First-principles data

Q: What does HSE06 give for MgAlCrO4 spinel in Imma?
A: The largest local moment is 2.45 μB, the J_s is 0.00 T and the energy gain of the FM state over the most stable alternative spin configuration is -18 meV per magnetic atom.

Task: estimate the r2SCAN+U result for CoTi2O5 in Cmcm.
Answer: largest local moment 2.54 μB, J_s 0.00 T and energy gain of the FM state over the most stable alternative spin configuration -12 meV per magnetic atom

Q: What does r2SCAN+rVV10 give for monoclinic vanadium ditelluride in C2/m (remark: the magnetic order is undecided)?
A: The largest local moment is 1.55 μB, the J_s is 0.20 T, the spin polarization ratio at the Fermi energy (absolute value) is 57 % and the energy gain of the FM state over the most stable alternative spin configuration is 2 meV per magnetic atom.

Q: What does r²SCAN give for Cu3ScS4 in I-42m?
A: The largest local moment is 0.29 μB, the J_s is 0.13 T, the spin polarization ratio at the Fermi energy (absolute value) is 10 % and the energy gain of the FM state over the most stable alternative spin configuration is 8 meV per magnetic atom.

Q: What does r²SCAN give for hexagonal Ba3MgIr2O9 in P6_3/mmc?
A: The largest local moment is 0.34 μB, the J_s is 0.00 T, the spin polarization ratio at the Fermi energy (absolute value) is 0.00 % and the energy gain of the FM state over the most stable alternative spin configuration is -17 meV per magnetic atom.

Task: estimate the r²SCAN result for K3Ta2TcO8F in P4/mmm.
Answer: largest local moment 1.14 μB, J_s 0.00 T, spin polarization ratio at the Fermi energy (absolute value) 0.00 % and energy gain of the FM state over the most stable alternative spin configuration -280 meV per magnetic atom

Q: What does r²SCAN give for tetragonal FeNi in I4_1/amd?
A: The largest local moment is 3.02 μB, the J_s is 1.90 T, the spin polarization ratio at the Fermi energy (absolute value) is 69 % and the energy gain of the FM state over the most stable alternative spin configuration is 108 meV per magnetic atom.
As measured, Fe0.5Ni0.5 (alloy, Fm-3m) has an ordered moment of 2.54 μB (single crystal, for Fe, 300 K, disordered, neutron scattering). As measured, FeNi (fcc, Fm-3m) has a saturation magnetisation of 1.6 T.

Q: What does r²SCAN give for BaY2Mg2C3 in R-3m (remark: the magnetic order is undecided)?
A: The largest local moment is 0.26 μB, the J_s is 0.08 T, the spin polarization ratio at the Fermi energy (absolute value) is 9 % and the energy gain of the FM state over the most stable alternative spin configuration is -3 meV per magnetic atom.

Q: What does r²SCAN give for monoclinic FeRh2Se4 in C2/m?
A: The largest local moment is 3.25 μB, the J_s is 0.00 T and the energy gain of the FM state over the most stable alternative spin configuration is -52 meV per magnetic atom.

Task: estimate the r²SCAN result for spinel MnSc2S4.
Answer: largest local moment 4.23 μB, J_s 0.00 T and energy gain of the FM state over the most stable alternative spin configuration -7 meV per magnetic atom
Measurements on MnSc2S4 (Fd-3m) find an ordered moment of 5.27 μB (cubic spinel, single crystal, for Mn, 1.38 K, single-crystal neutron diffraction refinement).

Q: What does r²SCAN give for trigonal Mn2Ru3Sn in P-3m1?
A: The largest local moment is 3.56 μB, the J_s is 0.00 T, the spin polarization ratio at the Fermi energy (absolute value) is 0.00 % and the energy gain of the FM state over the most stable alternative spin configuration is -13 meV per magnetic atom.